formula & space group & method & lowest optical phonon at the zone centre (negative if imaginary) [cm⁻¹] & mean linear thermal expansion coefficient at 300 K [10⁻⁶/K] & mean Grüneisen parameter at 300 K & heat capacity at constant pressure at 300 K [J/(mol K)] & entropy at 298.15 K [J/(mol K)] & lab value \\
\hline
gallium aluminum nitride (GaAl$_2$N$_3$) & C222 & DFT (r2SCAN) & 194.5 & 3.136 & 0.801 & 94.56 & 70.08 & - \\
scandium aluminum oxide (ScAlO$_3$) & R3c & PET-OMAD-S (machine-learned potential) & 236.2 & 5.436 & 0.952 & 89.75 & 70.00 & ScAlO3 (Pnma): linear thermal expansion coefficient = 9 10⁻⁶/K (283 to 1373 K, high-temperature X-ray powder diffraction) \\